DFT results

According to r2SCAN meta-GGA, tetragonal Sr2Pd5Cu2Bi [P4/mbm, No. 127] has an interband ε2 (3 eV) of 14 and an interband ε2 (5 eV) of 5.7. According to HSE06 + SOC, electron carriers in orthorhombic SrHfO3 [Imma, No. 74] has a Seebeck coefficient at 900 K (doping 1e+18 per cm³) of -610 μV/K, a Seebeck coefficient at 900 K (doping 1e+19 per cm³) of -413 μV/K, a Seebeck coefficient at 900 K (doping 1e+20 per cm³) of -228 μV/K and a Seebeck coefficient at 900 K (doping 1e+21 per cm³) of -112 μV/K. At the PBEsol+DMFT level, a (0001)-oriented trigonal Fe2Ni7 surface [P-31m, No. 162] (film thickness 12.0 Å) shows a computed band gap of 0.0 eV. According to HSE06 + SOC, electron carriers in rhombohedral Li8PbO6 [R-3, No. 148] has a highest power factor over relaxation time (300 K) of 3.3 ×10¹⁰ W/(m K² s), a highest power factor over relaxation time (600 K) of 8.9 ×10¹⁰ W/(m K² s) and a highest power factor over relaxation time (900 K) of 15 ×10¹⁰ W/(m K² s). According to r2SCAN meta-GGA, tetragonal HfNbSn [I4mm, No. 107] has a states at Fermi level with spin-orbit coupling of 0.52 per eV per atom. According to r2SCAN meta-GGA, SrRh6B4 [P6/mmm] has a unscreened plasma energy of free electrons of 4.55 eV, a least unscreened plasma energy over polarisations of 3.62 eV, a lowest plasmon of 6.25 eV, a plasmonic quality −ε1/ε2 at 633 nm of 0.16, a sunlight absorbed by an opaque piece of 46 % and a daylight through a 10 nm film of 33 %. At the Boltzmann equation in the hybrid HSE06 level, orthorhombic RbMoSbO6 [Ima2, No. 46] shows a share of the lattice thermal conductivity that is tunnelling between modes at 300 K by the Boltzmann equation in HSE06 of 18.87 %, a ratio of the best direction's lattice thermal conductivity to the worst's at 300 K by the Boltzmann equation in HSE06 of 1.78, a lattice thermal conductivity in its worst direction at 300 K by the Boltzmann equation in HSE06 of 1.65 W/(m K), a mean width of the phonons, as a share of their frequency, at 300 K by the Boltzmann equation in HSE06 of 2.33 % and a mean lattice thermal conductivity in HSE06 at 300 K of 2.34 W/(m K). At the DFT (PBEsol) level, rhombohedral Sc2InAlN4 [R3m, No. 160] (remark: without LO-TO splitting) shows a highest zone-center phonon of 674 cm⁻¹. At the DFT (PBEsol) level, monoclinic W10AgAu [C2/m, No. 12] shows a density of 18.66 g/cm³, a mean distance to the nearest neighbour of 2.672 Å, a lattice constant a of 6.484 Å, a lattice constant b of 8.907 Å, a lattice constant c of 6.800 Å and a β of the conventional cell of 103.8 °. According to HSE06 hybrid DFT, the Al-Mg pair (Al_{Sc}–Mg_{Sc}) in cubic Sc2O3 [Ia-3, No. 206] (remark: the host may rearrange around Al_Sc–Mg_Sc(+1)) has a transition level above valence band (+1/0) of 0.61 eV and a transition level below conduction band (+1/0) of 5.08 eV. According to r2SCAN meta-GGA, orthorhombic EuCo2Ga3 [Cmcm, No. 63] has a formation energy of -0.4 eV per atom. According to HSE06 hybrid DFT, monoclinic Ag3ZnF8 [Cm, No. 8] has a computed least direct gap of 2.25 eV. At the r2SCAN meta-GGA level, a (1 0 1)-oriented orthorhombic ScAsS surface [Pnma, No. 62] (Sc termination above S, from the bulk band edges) shows a surface electron affinity of 4.0 eV. According to r2SCAN meta-GGA, tetragonal Rh2CuAl3 [P4/mmm, No. 123] has a colour CIELAB (L*) of 81, a colour CIELAB (a*) of 1, a colour CIELAB (b*) of 13 and a colour CIELAB (C*) of 13. According to r²SCAN + SOC, antiperovskite Ba3SnO [Pm-3m, No. 221] (remark: The undoped crystal's own electrons and holes change the coefficient by 10 μV/K or more up to 10¹⁹ per cm³ at 300 K, up to 10²⁰ at 600 K and up to 10²⁰ at 900 K, and the second set's often at heavier doping and lower temperature too. Those values hang on the overlap, and on giving electrons and holes the same relaxation time. r2SCAN can close a real gap. HSE06 gives these bands a gap of 0.04 eV) has a undoped Seebeck coefficient (300 K) of -3 μV/K, a undoped Seebeck coefficient (600 K) of 32 μV/K and a undoped Seebeck coefficient (900 K) of 38 μV/K. According to r²SCAN+rVV10, monoclinic C6H8Cl2N4S2 [P21/c, No. 14] has a volume of 11 Å³ per atom. In experiments on it, the volume is 12.05 Å³/atom (298 K, diffraction).